Calculated properties

BGa$_{4}$P$_{5}$ [I$\bar{4}$m2, tetragonal] by PET-OMat-S+D3(BJ) (machine-learned potential) → Hill shear modulus 58.73 GPa, Hill-averaged Young's modulus 146.0 GPa, elastic tensor component C$_{11}$ 181.2 GPa, elastic tensor component C$_{12}$ 35.26 GPa, elastic tensor component C$_{13}$ 63.54 GPa, elastic tensor component C$_{33}$ 164.3 GPa
Na$_{5}$O$_{5}$U [C2/m, monoclinic] by r2SCAN+U → E_above_hull 0.0 meV/atom, crystallographic density D$_{x}$ 4.59 g/cc
Ta2NbPt3 [Pmma] by DFT (r2SCAN) → ρ × λ (worst axis) 23.7 ×10⁻¹⁶ Ω m²
Cu2MgSiS4 [Pmn21], Si vacancy, in the growth that favours it most by r2SCAN with HSE06 band edges → formation energy at the VBM for charge state +1 3.66 eV, formation energy at the VBM for charge state -3 8.58 eV, formation energy at the VBM for charge state -4 11.32 eV
CrHf$_{2}$Mn$_{3}$ [R$\bar{3}$m, rhombohedral], biaxially strained by -1.2% in the (10$\bar{1}$0) plane by DFT (r2SCAN) (remark: doubtful) → electronic DOS in a window of about ±0.2 eV centered on the Fermi energy 0.529 states/eV per atom, spin polarization ratio near the Fermi energy 23.96 %, largest single-site spin moment (m$_{max}$) 2.145 Bohr magnetons
FePt6Zn [P4/mmm] by DFT (r2SCAN) → ρ × λ (worst axis) 8.87 ×10⁻¹⁶ Ω m², spin polarization P of the electric current 32 %
Tl2CeTmSe4 [P2/m] by r2SCAN+rVV10 → electron effective mass m$_{e}$* along the b direction 4.7 m_0, electron effective mass at 2° from the c axis 5.5 m_0, effective mass of electrons at an angle of 2° to the normal of the (100) plane 8.0 m_0
Cd$_{2}$Hg$_{2}$MgS$_{5}$ [Imm2, orthorhombic] by hybrid DFT (HSE06) → volume per atom 25 Å³/atom
gadolinium aluminum garnet (Al$_{5}$Gd$_{3}$O$_{12}$) by PBEsol ΔSCF, scaled to measurement → estimated energy of the first Ce³⁺ 4f–5d absorption band 2.56 eV
antiperovskite Sr3SbN [Pm-3m] by DFT (r2SCAN) → crystallographic density D$_{x}$ 4.75 g/cc, atomization energy per atom 3.68 eV per atom
MgP$_{2}$Pd$_{5}$Y [P4/mmm, tetragonal] by DFT (r2SCAN) → enthalpy of formation -0.9 eV per atom
BaTe2 [I4/mcm] by GW (G0W0@r2SCAN) → computed E$_{gap}$ 1.6 eV